Computed values

| Compound | Symmetry | System | Functional | Remark | Average volume per atom [A^3/atom] | experimental value |
|---|---|---|---|---|---|---|
| TlSr2YCu2O7 | Pmm2, no. 25 | - | r²SCAN | - | 13.3 | - |
| Gd3ScO | Pm-3m | at 3 GPa | HISS | not the ground state | 23.8 | - |
| NaSb | P21/c, no. 14 | - | MS2 | - | 29.4 | volume 29.80 Å³/atom (diffraction) |
| MgCdS2 | P1, no. 1 | - | r²SCAN | - | 23.4 | - |
| In8Bi2AsP3 | Pm | - | GFN1-xTB (tight binding) | - | 25.2 | - |
| Ni2Ru2Al5Si3 | Fmm2, no. 42 | - | r²SCAN | - | 14.8 | - |